Computed values

Calculations on amorphous Co58B28W9Ta5 with r2SCAN (remark: a learned potential made the glass) yield a density of 10.4 g/cm³. With r²SCAN with HSE06 band edges, we obtain for N vacancy in BaSi2O2N2 (Pbcn) a unpaired electrons (charge +3) of 0.00, a unpaired electrons (charge +2) of 1, a unpaired electrons (charge +1) of 0.00, a unpaired electrons (charge 0) of 1 and a unpaired electrons (charge -1) of 0.00. Calculations on MgPb3Se2Te2 (R3m) (-2% (10-10) biaxial strain) with HSE06 yield a volume of 29.0 Å³/atom. When Li6O6U (R-3m) is measured, the volume is 11.35 Å³/atom (diffraction). With PET-OMat-S (machine-learned potential), we obtain for Li6O6U (R-3m) a volume of 11.7 Å³/atom.